Simulation summary

At the r2SCAN level, hexagonal CaIn2 [P63/mmc] shows a ΔH_f of -0.59 eV per atom. At the r²SCAN+D4 level, monoclinic NbTe4I [C2/m] shows a mean atomic volume of 34.6 Å^3/atom. At the LDA level, a 2D form of orthorhombic germanium(II) sulfide (1 layer thick) shows a cleavage energy of 0.60 J/m². According to r2SCAN, TiTaRuAl [P4mm] has a theoretical energy gap of 0.00 eV. At the PBEsol level, LiPd [P-6m2] shows a mean atomic volume of 13.5 Å^3/atom. As measured, it has a volume of 13.70 Å³/atom (diffraction). At the r²SCAN+D3(BJ) level, a 2D form of 1T-hafnium(IV) sulfide [P-3m1] (4-layer-thick film) shows a cleavage energy of 0.35 J/m². At the PBE level, cubic CuAg3I4 [P-43m] shows a bulk modulus B of 29 GPa. At the PET-MAD level, orthorhombic HfTi2C [Cmmm] shows a MLIP-predicted thermal pressure coefficient αK_T at 300 K of 2.55 MPa/K. According to r2SCAN, trigonal YZn4Al4P8 [P3m1] has an energy relative to competing phases of 30 meV atom⁻¹. According to HSE06, alpha-stannous sulfide [Pnma] has a theoretical energy gap of 0.67 eV. In the lab, SnS (Pnma) shows a band gap of 1.08 eV (300 K, optical absorption). At the HSE06 level, Li4PdBr2 [R-3m] shows a theoretical energy gap of 0.98 eV. At the PBE level, tetragonal Al3P2As [I-4m2] (lattice fixed to that of Ga3P2As) shows a directional harmonic mean hole mass ⟨1/m_h*⟩⁻¹ of 0.318 m_0.